formula  space group  system  method  bulk modulus B [GPa]  expt.
trigonal Ni2PtZnAl2  P-3m1, No. 164  spin-paired calculation  r2SCAN  182  -
3R-copper scandium oxide  -  -  BLYP  124  -
gray tin (tin)  -  biaxial ε_∥ = +0.8%, (110) plane  PBEsol  40  unstrained Sn (diamond cubic (alpha), Fd-3m): bulk modulus 43 GPa
cubic cadmium(II) oxide  Fm-3m, No. 225  at 8 gigapascals  PBEsol  184  CdO (Fm-3m): bulk modulus 150 GPa (powder, high-pressure X-ray diffraction)
rhombohedral Ta2Nb3  R-3m, No. 166  -  PBEsol  193  -
tetragonal FeCo4Ni3  P-4m2, No. 115  -  MEAM (force field)  203  -
cubic Ti2RuAl  Fm-3m, No. 225  -  PET-OMat-S (machine-learned potential)  145  -
SmScP2  R-3m  -  r2SCAN  93  -
cubic KTaS3  Pm-3m, No. 221  -  PBEsol  89  -
orthorhombic barium digermanide  Cmmm, No. 65  -  r2SCAN  42  -
tetragonal RuIr  P4/mmm, No. 123  -  PBEsol  372  -
antifluorite magnesium silicide  -  -  PET-OMAD-S (machine-learned potential)  52  bulk modulus 57 GPa
orthorhombic BaTa2Se4  Pmm2, No. 25  spin-paired calculation  r2SCAN  69  -
cubic YbBe2  Fd-3m, No. 227  -  r2SCAN  69  -
TaNb2B6  R-3m  -  PBEsol  309  -
B2 PdCu  -  -  PET-OMAD-S (machine-learned potential)  168  -
cubic TaMo3  Fm-3m, No. 225  -  PET-OMAD-S (machine-learned potential)  242  -
monoclinic RbAu3P6  P2/m, No. 10  -  r2SCAN  33  -
rhombohedral magnesium metasilicate  R-3c, No. 167  -  PBEsol  108  MgSiO3 (GdFeO3-type perovskite, Pnma): bulk modulus 254 GPa (isothermal, from high-pressure compression)
tetragonal SrEuCo4P4  P4/mmm, No. 123  -  r2SCAN  88  -
hexagonal TiMoN2  P6_3/mmc, No. 194  -  PET-OMat-S (machine-learned potential)  304  -
rock-salt barium selenide  -  -  PBEsol  40  bulk modulus 36 GPa (rock-salt)
hP6-tungsten diboride  -  -  r2SCAN  323  -
perovskite-type LuRh3B  -  -  PBEsol  211  -